DFT results

formula, space group, case, method, result, measured
Na2PdIBr6, P1, -, r²SCAN+rVV10, energy separation to the next valence band of the same spin 0.30 eV, -
Sr3NiIr2O9, P-3m1, -, HSE06, largest absolute integrated magnetization in any Ni atomic sphere 1.72 Bohr magnetons; largest absolute integrated magnetization in any Ir atomic sphere 0.91 Bohr magnetons; largest absolute integrated magnetization in any O atomic sphere 0.23 Bohr magnetons, -
SrPtAl, P213, -, r2SCAN, formation enthalpy -0.94 eV atom⁻¹, -
Ag3P11, Cm, external pressure of 1.5 GPa, HSE06, a-axis length 12.93 Å; b-axis lattice constant 7.534 Å; cell parameter along the c axis 6.590 Å; crystallographic density D_x 3.922 g/cm³; mean NN distance 2.239 Å; distance from silver to the closest atom in its first coordination shell 2.470 Å, "Ag3P11 (monoclinic, Cm) at ambient pressure: density = 3.88 g/cm³ (X-ray density, X-ray diffraction)"
C24H18Cl4N2O8, P-1, -, HSE06, computed minimum vertical gap between the valence and conduction bands 1.60 eV; computed band gap including spin-orbit coupling 1.58 eV, -
half-Heusler ZrCoSb, F-43m, -, r2SCAN, bulk modulus B_0 146 GPa, bulk modulus = 135 GPa
HfSr2GeO6, P4/mmm, -, r2SCAN, number of 5d electrons per hafnium atom in filled states 1.8; occupied Hf 5d band center relative to the valence band maximum -3.35 eV; number of 4s electrons per germanium atom in filled states 0.6; occupied Ge 4s band center relative to the valence band maximum -7.68 eV; number of 4p electrons per germanium atom in filled states 1.0; occupied Ge 4p band center relative to the valence band maximum -4.49 eV, -
CuLaBaS3, Pnma, -, HSE06, computed largest energy gap near the Fermi level 1.945 eV; computed energy gap between occupied and unoccupied states 1.945 eV, -
WAlSr2O6, I4/mmm, -, r²SCAN+U, cell volume per atom 11.7 Å³ per atom, -
AsPO4, Pnma, "O 1s photoelectron line, reference: IrO2, in space group 136", r2SCAN, binding energy E_B (E_VBM = 0) 529.47 eV; XPS chemical shift -0.53 eV; initial-state component of the XPS chemical shift -3.02 eV; final-state contribution to the core-level shift 2.49 eV, -
AlYLa2C, P4/mmm, -, r2SCAN, V_zz at the Al nucleus -0.35 ×10²¹ V/m²; η of the EFG at Al 0.00; magnitude of the Al quadrupole coupling constant 1.23 MHz; Al NQR frequency ν_NQR (highest line) 0.369 MHz; V_zz at the C nucleus 0.10 ×10²¹ V/m²; η of the EFG at C 0.00, -
L21 SnCo2Sc, -, external pressure of 15 GPa, PET-OMat-S (machine-learned potential), min. optical phonon freq. at Γ (imag. as negative) 214.2 cm-1, -